{"formula": "PdFr2F6", "sg": "Fm-3m", "xc": "PET-MAD-S 1.6 (machine-learned potential)", "cell volume per atom [Å^3/atom]": 20.3}
{"formula": "KCs2H6N3", "sg": "Cm", "xc": "r²SCAN", "cell volume per atom [Å^3/atom]": 17.2}
{"formula": "Al2LuLaO6", "sg": "P-3m1", "case": "external pressure of 15 GPa", "xc": "GGA-PBEsol", "cell volume per atom [Å^3/atom]": 11.5}
{"formula": "Au2La3", "sg": "P4/mbm", "xc": "r2SCAN+SOC", "cell volume per atom [Å^3/atom]": 29.1}
{"formula": "Zn5PtMg6", "sg": "P2/m", "xc": "r²SCAN", "cell volume per atom [Å^3/atom]": 16.9}
{"formula": "ZnRuNi2C", "sg": "P4/mmm", "xc": "r²SCAN", "cell volume per atom [Å^3/atom]": 11.2}
{"formula": "Ba2ZrSnO6", "sg": "Fm-3m", "case": "at 3 GPa", "xc": "PET-MAD-S 1.6 (machine-learned potential)", "cell volume per atom [Å^3/atom]": 14.2}
{"formula": "In2LiGeSb", "sg": "I212121", "xc": "r2SCAN+rVV10", "cell volume per atom [Å^3/atom]": 26.4}
{"formula": "BiNiHf", "sg": "F-43m", "case": "(110) biaxial strain, ε = -3%", "xc": "mBEEF", "cell volume per atom [Å^3/atom]": 18.9}
{"formula": "ZnHgCd2Se4", "sg": "Pm", "xc": "DFT-LDA", "cell volume per atom [Å^3/atom]": 26.1}
{"formula": "Hg3Cd4S6Se", "sg": "R3m", "case": "external pressure of 1 GPa", "xc": "GGA-PBEsol", "cell volume per atom [Å^3/atom]": 25.0}
{"formula": "Hf5NbRu4", "sg": "P4/mmm", "xc": "r²SCAN", "cell volume per atom [Å^3/atom]": 17.5}
{"formula": "PtWTi2", "sg": "Fm-3m", "xc": "r²SCAN", "cell volume per atom [Å^3/atom]": 15.4}
{"formula": "Sn2Ru2Zr3", "sg": "I4/mmm", "case": "nonmagnetic calculation", "xc": "r²SCAN", "cell volume per atom [Å^3/atom]": 20.6}
{"formula": "Au2CaSi2", "sg": "I4/mmm", "xc": "GGA-PBEsol", "cell volume per atom [Å^3/atom]": 18.5, "experiment": "volume 18.70 Å³/atom (diffraction)"}
{"formula": "RhHfY", "sg": "C2/m", "xc": "r²SCAN", "cell volume per atom [Å^3/atom]": 22.4}
{"formula": "Ba8Rh3Au2", "sg": "C2/m", "xc": "r²SCAN", "cell volume per atom [Å^3/atom]": 40.6}
{"formula": "Co3V", "sg": "P63/mmc", "case": "(10-10) biaxial strain, ε = -2%", "xc": "r2SCAN+rVV10", "cell volume per atom [Å^3/atom]": 10.1, "experiment": "unstrained Co3V (P6/mmm): volume 11.21 Å³/atom (diffraction)"}
{"formula": "BaSnF6 (barium hexafluorostannate)", "sg": "R-3m", "xc": "r²SCAN", "cell volume per atom [Å^3/atom]": 15.1}
{"formula": "tetragonal PdO", "sg": "P42/mmc", "case": "+1% uniaxial strain along [001]", "xc": "OFR2", "cell volume per atom [Å^3/atom]": 12.4, "experiment": "unstrained PdO (P42/mmc): volume 12.23 Å³/atom (diffraction)"}
{"formula": "Sb2TeSe5", "sg": "Cmcm", "xc": "r2SCAN+D4", "cell volume per atom [Å^3/atom]": 32.2}
{"formula": "Hf3Ti3CoAs2", "sg": "P-62m", "xc": "r²SCAN", "cell volume per atom [Å^3/atom]": 16.9}
{"formula": "C4H3As3", "sg": "Pc", "xc": "r2SCAN+D3(BJ)", "cell volume per atom [Å^3/atom]": 16.6}
{"formula": "Ag2RuSOF4", "sg": "Cm", "xc": "rev-vdW-DF2", "cell volume per atom [Å^3/atom]": 14.7}
{"formula": "Ga2Hg5S8", "sg": "I-4m2", "xc": "r2SCAN+rVV10", "cell volume per atom [Å^3/atom]": 23.8}
{"formula": "UCuI6", "sg": "C2", "xc": "r2SCAN+U+rVV10", "cell volume per atom [Å^3/atom]": 39.0}
{"formula": "InCaF5", "sg": "C2/c", "xc": "r²SCAN", "cell volume per atom [Å^3/atom]": 16.1}
{"formula": "La7PCl12", "sg": "R-3", "xc": "r2SCAN+rVV10", "cell volume per atom [Å^3/atom]": 31.3}
{"formula": "SnTiZrS6", "sg": "R-3", "case": "R-3 ordering, 100% unlike pairs", "xc": "r2SCAN+D3(BJ)", "cell volume per atom [Å^3/atom]": 21.8}
{"formula": "Ni4CoY2Si3", "sg": "P-4m2", "xc": "GGA-PBEsol", "cell volume per atom [Å^3/atom]": 14.4}
{"formula": "RhIr3CaSr", "sg": "R-3m", "case": "R-3m ordering, 25% unlike pairs", "xc": "PET-OMat-S (machine-learned potential)", "cell volume per atom [Å^3/atom]": 18.8}
{"formula": "Ba", "sg": "Im-3m", "xc": "rVV10", "cell volume per atom [Å^3/atom]": 59.8, "experiment": "volume 62.50 Å³/atom (5 K, diffraction)"}